{"formula": "cubic AuCuIn", "sg": "F-43m", "case": "using the AuAgIn cell parameters", "xc": "PET-MAD-S 1.6 (machine-learned potential)", "G_VRH [GPa]": 0.63, "Young's modulus (Voigt–Reuss–Hill average) [GPa]": 1.87, "elastic stiffness c11 [GPa]": 52.22, "elastic stiffness c12 [GPa]": 51.47, "elastic stiffness c44 [GPa]": 0.88, "Poisson's ratio (Hill)": 0.494}
{"formula": "rhombohedral Pb5SiSn2", "sg": "R3m", "xc": "PET-OMAD-S (machine-learned potential)", "G_VRH [GPa]": 11.76, "Young's modulus (Voigt–Reuss–Hill average) [GPa]": 31.56, "elastic stiffness c11 [GPa]": 49.79, "elastic stiffness c12 [GPa]": 24.82, "elastic stiffness c13 [GPa]": 23.05, "elastic stiffness c33 [GPa]": 57.86}
{"formula": "InGaN2", "sg": "P-4m2", "case": "+1.2% uniaxial strain along [001]", "xc": "PBEsol", "G_VRH [GPa]": 73.33, "Young's modulus (Voigt–Reuss–Hill average) [GPa]": 190.3, "elastic stiffness c11 [GPa]": 281.0, "elastic stiffness c12 [GPa]": 58.06, "elastic stiffness c13 [GPa]": 127.2}
{"formula": "tetragonal CHfNZr", "sg": "P4/mmm", "xc": "SevenNet-0 (machine-learned potential)", "G_VRH [GPa]": 128.0, "Young's modulus (Voigt–Reuss–Hill average) [GPa]": 328.2, "elastic stiffness c11 [GPa]": 409.9, "elastic stiffness c12 [GPa]": 206.6, "elastic stiffness c13 [GPa]": 131.4, "elastic stiffness c33 [GPa]": 506.1}
{"formula": "trigonal GaN2Y", "sg": "P3m1", "xc": "SevenNet-0+D3(BJ) (machine-learned potential)", "remark": "doubtful: it relaxed to a cell whose proportions differ from the given one's by over 8%", "G_VRH [GPa]": 30.00, "Young's modulus (Voigt–Reuss–Hill average) [GPa]": 83.24, "elastic stiffness c11 [GPa]": 174.0, "elastic stiffness c12 [GPa]": 107.5, "elastic stiffness c13 [GPa]": 111.8, "elastic stiffness c33 [GPa]": 123.8}
{"formula": "Hf4CN3", "sg": "Pm-3m", "xc": "PET-OMAD-S (machine-learned potential)", "G_VRH [GPa]": 170.1, "Young's modulus (Voigt–Reuss–Hill average) [GPa]": 419.0, "elastic stiffness c11 [GPa]": 571.9, "elastic stiffness c12 [GPa]": 104.3, "elastic stiffness c44 [GPa]": 137.2, "Poisson's ratio (Hill)": 0.232}
{"formula": "AlSb", "sg": "F-43m", "case": "at 6 GPa", "experimental value": "AlSb (F-43m) at ambient pressure: shear modulus 31.9 GPa, C12 44.27 GPa (single crystal, 300 K); AlSb (ZnS type, F-43m) at ambient pressure: C44 41.3 GPa (single crystal, adiabatic); AlSb (sphalerite, F-43m) at ambient pressure: C11 89.39 GPa (300 K, ultrasonic wave propagation); AlSb (zincblende, F-43m) at ambient pressure: Young's modulus 79.4 GPa (isotropic polycrystal average)", "xc": "PBEsol", "G_VRH [GPa]": 28.11, "Young's modulus (Voigt–Reuss–Hill average) [GPa]": 75.37, "elastic stiffness c11 [GPa]": 103.3, "elastic stiffness c12 [GPa]": 66.49, "elastic stiffness c44 [GPa]": 37.32}
{"formula": "L12 Cu3Pt", "xc": "PBEsol", "G_VRH [GPa]": 62.12, "Young's modulus (Voigt–Reuss–Hill average) [GPa]": 169.0, "elastic stiffness c11 [GPa]": 247.1, "elastic stiffness c12 [GPa]": 179.8, "elastic stiffness c44 [GPa]": 93.51, "Poisson's ratio (Hill)": 0.361}
{"formula": "cubic Al2NiRu", "sg": "Fm-3m", "xc": "PET-OMAD-S (machine-learned potential)", "G_VRH [GPa]": 90.18, "Young's modulus (Voigt–Reuss–Hill average) [GPa]": 232.4, "elastic stiffness c11 [GPa]": 262.9, "elastic stiffness c12 [GPa]": 143.8, "elastic stiffness c44 [GPa]": 119.1, "Poisson's ratio (Hill)": 0.289}
{"formula": "trigonal CdS3Zn2", "sg": "P3m1", "xc": "PBEsol", "G_VRH [GPa]": 26.46, "Young's modulus (Voigt–Reuss–Hill average) [GPa]": 70.60, "elastic stiffness c11 [GPa]": 109.8, "elastic stiffness c12 [GPa]": 50.22, "elastic stiffness c13 [GPa]": 46.94}
{"formula": "rhombohedral GaNi", "sg": "R-3m", "xc": "PET-OMAD-S (machine-learned potential)", "G_VRH [GPa]": 28.45, "Young's modulus (Voigt–Reuss–Hill average) [GPa]": 80.35, "elastic stiffness c11 [GPa]": 155.9, "elastic stiffness c12 [GPa]": 151.1, "elastic stiffness c44 [GPa]": 83.49, "highest zone-center phonon frequency of the computed cell [cm⁻¹]": 217.6}
{"formula": "monoclinic Al2As2GaP", "sg": "Cm", "xc": "PET-OMAD-S (machine-learned potential)", "G_VRH [GPa]": 37.77, "Young's modulus (Voigt–Reuss–Hill average) [GPa]": 96.23, "Poisson's ratio (Hill)": 0.274, "empirically estimated Vickers hardness [GPa]": 5.703, "isotropic aggregate VP [km s⁻¹]": 5.623, "transverse elastic wave velocity in the polycrystal [km s⁻¹]": 3.137}